At the r2SCAN+SOC level, PtAu2AgIn2 in R3m (at 4.5 GPa) shows a density of states within about 0.2 eV of the Fermi level of 0.364 states/eV per atom. At the LDA level, AlBi2Se4 in R-3m shows a calculated band gap of 0.00 eV. At the r2SCAN+rVV10 level, SnGe2O5 in P-3 shows an energy of formation of -1.76 eV per atom. At the r²SCAN level, Ag<sub>6</sub>InGa<sub>12</sub> in R-3m shows a unscreened plasma energy of free electrons of 4.98 eV, a least unscreened plasma energy over polarisations of 4.76 eV, a lowest plasmon of 12.81 eV, a plasmonic quality −ε1/ε2 at 633 nm of 1.2, a sunlight absorbed by an opaque piece of 19 % and a daylight through a 10 nm film of 14 %. At the r²SCAN level, TaAlSi in P21/m (-0.75% biaxial strain in the (010) plane) shows a calculated band gap of 0.00 eV. At the r2SCAN+rVV10 and r2SCAN level, MgCdSe2 in Cm shows an electron Frohlich coupling of 0.609, an electron polaron binding of 19 meV, an electron polaron mass of 0.19 m_e, a hole Frohlich coupling of 1.35, a hole polaron binding of 42 meV and a mean longitudinal polar phonon of 30 meV. At the r2SCAN+rVV10 level, CsLaFeZr<sub>6</sub>Cl<sub>18</sub> in P-31c shows a field gradient Vzz (Cs) of 3.44 ×10²¹ V/m², a field gradient's asymmetry (Cs) of 0.00, a quadrupole coupling size (Cs) of 0.285 MHz, a highest NQR line (Cs) of 0.061 MHz, a field gradient Vzz (La) of -1.67 ×10²¹ V/m² and a field gradient's asymmetry (La) of 0.00. According to r2SCAN with HSE06 band edges, a Sn vacancy defect (Vac<sub>Sn</sub>) in Ba<sub>4</sub>Sn<sub>3</sub>O<sub>10</sub> in I4/mmm (Wyckoff position 2a (0, 0, 0)) has a transition level above valence band (+1/0) of 1.26 eV, a transition level below conduction band (+1/0) of 1.86 eV, a transition level above valence band (0/-3) of 1.55 eV, a transition level below conduction band (0/-3) of 1.58 eV, a transition level above valence band (-3/-4) of 1.75 eV and a transition level below conduction band (-3/-4) of 1.37 eV. At the r2SCAN+rVV10 level, Cu<sub>3</sub>TiTe<sub>4</sub> in P-43m shows a unscreened plasma energy of free electrons of 2.42 eV, a lowest plasmon of 3.75 eV, a width of clear window above plasmon of 0.00 eV, a sunlight absorbed by an opaque piece of 66 %, a daylight through a 10 nm film of 33 % and a mean interband ε2 from 800 to 2500 nm of 3.2. According to r2SCAN+SOC, p-type transport in ordered Cd<sub>0.25</sub>Zn<sub>0.75</sub>Se in P-43m has a Seebeck coefficient at 300 K (doping 1e+18 per cm³) of 513 μV/K, a Seebeck coefficient at 300 K (doping 1e+19 per cm³) of 318 μV/K, a Seebeck coefficient at 300 K (doping 1e+20 per cm³) of 142 μV/K and a Seebeck coefficient at 300 K (doping 1e+21 per cm³) of 48 μV/K. When CaV2O4 (low-temperature monoclinic distorted CaFe2O4 type, P21/c) is measured, the ordered moment is 1.3 μB (single crystal, for V, 4.2 K, zero-field 51V NMR). At the r2SCAN+U level, CaV<sub>2</sub>O<sub>4</sub> in Fddd shows a largest atomic moment of 1.55 μB, a magnetisation of 0.00 T and a lead of parallel spins over the best other order of -2 meV per magnetic atom. According to RPA@r2SCAN, Ti<sub>2</sub>NAs in R3m has an energy of formation of -1.28 eV per atom. According to r2SCAN+U+rVV10, TlCoInCl<sub>6</sub> in C2 has a field gradient Vzz (In) of 0.61 ×10²¹ V/m², a field gradient's asymmetry (In) of 0.81, a quadrupole coupling size (In) of 11.4 MHz and a highest NQR line (In) of 1.80 MHz. At the r2SCAN+rVV10 with HSE06 band edges level, monolayer PtTeS stacked on monolayer CdPSe<sub>3</sub> (remark: this method failed a lab check: barrier for holes) shows a hole barrier from the lower sheet into the upper of 0.124 eV. At the r²SCAN level, CaCu<sub>2</sub>Si<sub>2</sub> in I4/mmm shows an interband ε2 (3 eV) of 11 and an interband ε2 (5 eV) of 7.0. At the r2SCAN shifted to the HSE06 gap level, NaSmP4O12 in P21/c shows a refractive index at long wavelengths of 1.60, an electronic permittivity of 2.56, a refractive index at 589 nm of 1.61, a birefringence at long wavelengths of 0.032, a birefringence at 589 nm of 0.033 and a Abbe number of 78. According to r²SCAN, K<sub>5</sub>TeO<sub>6</sub> in C2/m has a states at Fermi level with spin-orbit coupling of 0.74 per eV per atom. At the r2SCAN+U+rVV10 level, Cd<sub>2</sub>VCl<sub>6</sub> in R-3 shows an electron mass (in the ab plane) of 0.48 m_e and an electron mass (along c) of 0.49 m_e. At the r²SCAN level, Y<sub>5</sub>MgAg<sub>4</sub> in P4/mmm shows a shear modulus of 27.0 GPa, a Young's modulus of 70.7 GPa, a Poisson ratio of 0.31, a density of 6.08 g/cm³, a hydrostatic bulk modulus of 62.2 GPa and a universal anisotropy index of 0.67. At the PBEsol level, Cu2SiSe3 in Imm2 shows an energy of formation of -0.27 eV per atom. At the r2SCAN and r2SCAN+rVV10 level, AgCuAl2Te4 in I-42m shows a static permittivity of 9.9. At the r²SCAN level, a (010) slab of ordered CdSe<sub>0.5</sub>Te<sub>0.5</sub> in Cm (11.1 Å thick layer) shows a surface energy of 0.26 J/m². According to HSE06+BSE, Mg2InSbO6 in R3 (-2% uniaxial strain along [0001]) has a reflectance at 589 nm of 11.04 % and a refractive index at 589 nm of 1.995. According to r2SCAN+rVV10, a sheet of TiSn2S6 in R-3 (2 layers) (remark: doubtful: the cells may differ in a second way, such as a distortion that only some of them made, so their differences needn't come from the stated change) has a surface electron affinity of 6.27 eV. At the r2SCAN with hybrid band edges level, Zr<sub>0.8</sub>Sc<sub>0.2</sub>O<sub>1.16</sub>N<sub>0.5</sub> in contact with GaN (remark: a learned potential made the glass; this method failed a lab check: barrier for electrons) shows an electron barrier of 0.653 eV. According to PET-OMat-S (machine-learned potential), LaMg<sub>6</sub>In<sub>2</sub> in P4/mmm has a lowest optical phonon at the zone centre (negative if imaginary) of 57.25 cm⁻¹. According to r²SCAN, Be<sub>2</sub>CdHgS<sub>4</sub> in I-4 has a hole mass (harmonic mean over directions) of 0.549 m_e. According to r2SCAN+rVV10 with HSE06 band edges, cubic PbTiO<sub>3</sub>(100) on top of matlockite-type NdOCl(001) (remark: 4f levels left out) has a valence offset (film less substrate) of 2.61 eV and a conduction offset (film less substrate) of -0.63 eV. According to r2SCAN+U+rVV10, NiMnI<sub>4</sub> in R-3m has a hole mass (in the ab plane) of 1.1 m_e. At the r²SCAN level, CrFe4Pt in F-43m shows a colour CIELAB (L*) of 79, a colour CIELAB (a*) of 3, a colour CIELAB (b*) of -2 and a colour CIELAB (C*) of 3. At the HSE06 level, C on the N site (C<sub>N</sub>) in glassy Si<sub>0.4286</sub>N<sub>0.5714</sub> (remark: this method missed its lab check in oxides; a learned potential made the glass; only 3 of 6 sites gave a value) shows a standard deviation over sites of the vertical level above valence band (charge +2 to +1) of 0.48 eV. According to r²SCAN, WFeB in Pnma has an energy of formation of -0.30 eV per atom.